Simulation summary

r2SCAN+D4 gives V2Pt3 [C2/m] a net magnetization of 0.00 Bohr magnetons per atom.

r²SCAN gives YRhSi2 [Cmcm, No. 63] a net magnetization of 0.00 Bohr magnetons per atom.

HSE06 predicts that Li6NBr3 [Fm-3m, No. 225] has a net magnetization of 0.00 Bohr magnetons per atom.

PBE predicts that Li3ZnH5 [I4/mcm, No. 140] has a net magnetization of 0.00 Bohr magnetons per atom.

r²SCAN predicts that Ba4Mo5O15 [P4/m, No. 83] has a net magnetization of 0.00 Bohr magnetons per atom.

r2SCAN+U predicts that polar corundum gallium ferrite has a net magnetization of 0.00 Bohr magnetons per atom. When FeGaO3 (orthorhombic Pc2_1n, Pna21) is measured, the saturation moment per atom is 0.09 μB (ceramic, 5 K, vibrating sample magnetometry).

r2SCAN+rVV10 predicts that Zr3C2Bi2 [R-3m] has a net magnetization of 0.00 Bohr magnetons per atom.

PBE predicts that Ba2RuTaO6 [Fm-3m, No. 225] has a net magnetization of 0.10 Bohr magnetons per atom.

r²SCAN predicts that ReP2O7 [P2_1, No. 4] has a net magnetization of 0.00 Bohr magnetons per atom.

r2SCAN+rVV10 gives CsLaO2 [P6_3/mmc, No. 194] a net magnetization of 0.00 Bohr magnetons per atom.

r2SCAN+rVV10 predicts that KBa4BiP2 [Cmcm, No. 63] has a net magnetization of 0.00 Bohr magnetons per atom.

r2SCAN+rVV10 gives BiMnS2Br [C2/m] a net magnetization of 0.00 Bohr magnetons per atom.

r2SCAN+rVV10 gives CrSb2S4I [C2/m, No. 12] a net magnetization of 0.00 Bohr magnetons per atom.

r²SCAN predicts that Zr6Ti7B16 [Immm, No. 71] has a net magnetization of 0.00 Bohr magnetons per atom.

r²SCAN gives SrPd2Zn3 [P6/mmm, No. 191] a net magnetization of 0.00 Bohr magnetons per atom.

r²SCAN predicts that LiPN2 [I-42d, No. 122] has a net magnetization of 0.00 Bohr magnetons per atom.